First-principles data

[PBEsol] CaPb3 (space group Pm-3m): lattice constant a = 4.866 Å, density = 9.534 g/cm³, mean distance to the nearest neighbour = 3.441 Å, shortest distance from Pb to its first shell of neighbours = 3.441 Å, longest distance from Pb to its first shell of neighbours = 3.441 Å; vs expt.: a = 4.9 Å (cP4)
[PBE] AlB2-type CrB2 (space group P6/mmm): lattice constant a = 2.956 Å, lattice constant c = 3.047 Å; vs expt.: a = 2.973 Å (hexagonal)
[AM05] hexagonal palladium silicide: lattice constant a = 6.433 Å, lattice constant c = 3.467 Å; vs expt.: a = 6.493 Å (Fe2P type)
[r²SCAN] TiAl2 (space group Cmmm): lattice constant a = 3.913 Å, lattice constant b = 12.07 Å, lattice constant c = 3.993 Å, density = 3.587 g/cm³, mean distance to the nearest neighbour = 2.719 Å; vs expt.: a = 3.959, b = 12.094 Å (diffraction, on the paper's own axes); TiAl2 (I41/amd): density 3.512 g/cm³ (X-ray density)
[PBE+U] In2NiFeF7 (space group Imm2): lattice constant a = 7.693 Å, lattice constant b = 10.66 Å, lattice constant c = 8.418 Å
[r²SCAN] ordered MgSe0.5Te0.5 (space group I-42d), 6 GPa: lattice constant a = 5.981 Å, lattice constant c = 11.91 Å, density = 3.979 g/cm³, mean distance to the nearest neighbour = 2.541 Å, shortest distance from Mg to its first shell of neighbours = 2.492 Å, longest distance from Mg to its first shell of neighbours = 2.687 Å
[r²SCAN] TiAu2 (space group I4/mmm): lattice constant a = 3.434 Å, lattice constant c = 8.582 Å, density = 14.50 g/cm³, mean distance to the nearest neighbour = 2.809 Å; vs expt.: a = 3.419, c = 8.514 Å (C11b)
[r2SCAN+D3] goslarite (ZnSO4·7H2O): lattice constant a = 6.667 Å, lattice constant b = 11.739 Å, lattice constant c = 11.873 Å
[r²SCAN] ordered W0.75Mo0.25O3 (space group Pmm2), -1% (010) biaxial strain: lattice constant a = 5.258 Å, lattice constant b = 10.71 Å, lattice constant c = 3.939 Å, density = 6.282 g/cm³, mean distance to the nearest neighbour = 1.820 Å, shortest distance from Mo to its first shell of neighbours = 1.710 Å
[HSE06] Pb3SnSeTe2S (space group Pmm2), -1.6% (001) biaxial strain: lattice constant a = 4.330 Å, lattice constant b = 6.215 Å
[MS2] BaLa2In2Se7 (space group Pbam): lattice constant a = 12.159 Å, lattice constant b = 12.942 Å, lattice constant c = 4.208 Å
[PBE+U] CaVB3O7 (space group Cmme): lattice constant a = 8.035 Å, lattice constant b = 11.93 Å, lattice constant c = 4.602 Å
[HSEsol] chalcopyrite AgFeSe2: lattice constant a = 5.880 Å, lattice constant c = 10.920 Å
[HSE06] Sn2Ge3S2Te3 (space group Cm), -1% uniaxial strain along [100]: lattice constant a = 7.629 Å, lattice constant b = 4.150 Å, lattice constant c = 16.98 Å, density = 5.607 g/cm³, mean distance to the nearest neighbour = 2.678 Å, shortest distance from Ge to its first shell of neighbours = 2.448 Å
[r2SCAN+rVV10] rock salt hafnium nitride (space group Fm-3m): lattice constant a = 4.515 Å; vs expt.: a = 4.5 Å (NaCl type)
[r2SCAN+rVV10] spinel CdIn2O4 (space group Fd-3m): lattice constant a = 9.172 Å; vs expt.: a = 9.167 Å (spinel)
[r2SCAN+D3(BJ)] 3R-Lu2CCl2: lattice constant a = 3.586 Å, lattice constant c = 27.07 Å, density = 7.151 g/cm³, mean distance to the nearest neighbour = 2.542 Å, shortest distance from C to its first shell of neighbours = 2.441 Å, longest distance from C to its first shell of neighbours = 2.441 Å; vs expt.: a = 3.602, c = 27.16 Å (3R)
[r2SCAN+D3(BJ)] ordered W0.5Mo0.5S0.5Se1.5 (space group R3m): lattice constant a = 3.268 Å, lattice constant c = 38.52 Å
[r²SCAN] ordered In0.5Ga0.5AlO3 (space group R-3), under uniaxial strain of +1% in the [0001] direction: lattice constant a = 5.074 Å, lattice constant c = 14.23 Å, density = 5.253 g/cm³, mean distance to the nearest neighbour = 1.903 Å, shortest distance from Al to its first shell of neighbours = 1.859 Å, longest distance from Al to its first shell of neighbours = 2.033 Å
[HSE06] ordered ZnSi0.25Ge0.75O3 (space group Cm), +2% (010) biaxial strain: lattice constant a = 14.32 Å, lattice constant b = 5.631 Å, lattice constant c = 10.40 Å, density = 4.026 g/cm³, mean distance to the nearest neighbour = 1.752 Å, shortest distance from Zn to its first shell of neighbours = 1.947 Å
[PBEsol] Fe6CoPt (space group P4/mmm), substitutional manganese on the iron site (Mn_Fe) (site 3 of 3), x_Mn = 4.17%: lattice constant a = 4.052 Å, lattice constant c = 5.753 Å, mean distance from the doped site to its 8 nearest neighbours = 2.548 Å, change in volume per atom = 0.202 %
[vdW-DF2] spinel ZnCr2Se4: lattice constant a = 10.899 Å; vs expt.: a = 10.494 Å (spinel)
[HSE06] NaCuS (space group Cmcm): lattice constant a = 3.940 Å, lattice constant b = 6.819 Å, lattice constant c = 8.056 Å, density = 3.639 g/cm³, mean distance to the nearest neighbour = 2.527 Å, mean distance from Na to its 12 nearest neighbours = 3.038 Å
[HSE06] ordered Sc0.5Ga0.5N (space group P2/m), -2.4% (100) biaxial strain: lattice constant a = 5.404 Å, lattice constant b = 3.017 Å, lattice constant c = 7.390 Å, density = 5.903 g/cm³, mean distance to the nearest neighbour = 2.102 Å, shortest distance from Ga to its first shell of neighbours = 2.063 Å